Computed values

C₅H₉BCl₃CuNO₃ in Cc, #9
functional: HSE06
computed direct band gap: 3.42 eV

strontium hafnium oxide Sr₂Hf₃O₈ in C2/m, #12, at 1.5 GPa
functional: PBEsol
mean atomic volume: 14.7 Å³/atom

KGaBiH in P3m1
functional: HSE06
computed band gap: 0.45 eV

intermetallic BaMgIn in P4/nmm, #129
functional: r2SCAN
magnitude of the Mg quadrupole coupling constant: 0.454 MHz
highest-frequency Mg NQR line: 0.136 MHz
principal component of the electric field gradient at the indium site: 2.98 ×10²¹ V/m²
quadrupole asymmetry parameter for indium: 0.00
magnitude of the In quadrupole coupling constant: 55.7 MHz
highest-frequency In NQR line: 9.29 MHz

Cl₆Fr₂LiSb in Fm3̄m, #225
functional: r2SCAN+rVV10
ΔE_hull: 1 meV/atom
ρ: 4.53 g/cm^3
ΔE_f with SOC: -1.834 eV per atom

AtBaFeO₆ in P312, #149
functional: r2SCAN+U
mean atomic volume: 16.0 Å³/atom

As₄Ga₂In₃Sb in Cm, #8
functional: LDA
computed band gap: 0.00 eV

CaS3O10 in P21/c
functional: r2SCAN
root-mean-square displacement of Ca along one axis at 298 K: 0.104 Å
root-mean-square displacement of S along one axis at 298 K: 0.102 Å
root-mean-square displacement of O along one axis at 298 K: 0.144 Å

lutetium iron cobalt carbide Lu₂FeCoC₂ in Pmmm, #47
functional: r2SCAN
heat of formation: -0.36 eV per atom

P63/mmc Hf(0001) on C2/c SrSiO3(10-1)
functional: r2SCAN+rVV10
closest atomic contact across the interface: 2.19 Å
interface dipole: 2.11 eV

AgBi3S5 in C2/m, Sb substituting for Bi (site 1 of 3), 1 in 18
functional: HSE06
computed widest DOS gap near the Fermi level E_F: 1.163 eV
computed E_LUMO − E_HOMO: 1.163 eV
measured: undoped AgBi3S5 (C2/m): band gap 0.6 eV (polycrystal, 295 K, diffuse reflectance absorption edge)

europium yttrium sulfide EuY₂S₃ in P3̄m1, #164
functional: r2SCAN
mean atomic volume: 22.3 Å³/atom

NaO₁₂P₃Sn₂ in R3̄c, #167, Cl-for-O substitution, site 36f at 0.02 0.19 0.91
functional: r2SCAN with HSE06 band edges
zero-phonon energy for hole capture at a centre of charge -1: 3.78 eV
structural relaxation energy after a defect of charge -1 captures a hole: 1.41 eV
mean phonon energy E_ph for capture of a hole by the -1 charge state: 76 meV
classical activation energy for non-radiative capture of a hole by the defect with charge -1: 1.00 eV
peak photon energy emitted if hole capture by the -1 charge state is radiative: 2.37 eV
emission FWHM at 300 K for hole capture in charge state -1: 0.81 eV

F₂FeO₈P₂V in P1̄, #2
functional: r2SCAN+U
m_e* at 2° from a: 1.8 mₑ
m_e* (20° from [11̄1̄]): 15 mₑ
effective electron mass at 13° to the b* axis: 20 mₑ

SbSiTe₃ in R3̄, #148, electrons as charge carriers
functional: HSE06 with spin–orbit coupling
(S²σ/τ)_max at T = 300 K subject to abs(S) ≥ 100 μV/K: 2.0 ×10¹⁰ W/(m K² s)

B₆CLi in Amm2, #38
functional: r2SCAN
avg. on-site spring constant k of Li: 70 N/m
avg. on-site spring constant k of B: 370 N/m
avg. on-site spring constant k of C: 612 N/m